CuNiIn (alloy, P63/mmc, 6 atoms per cell) by measurement -> volume of the unit cell 80.47 Å³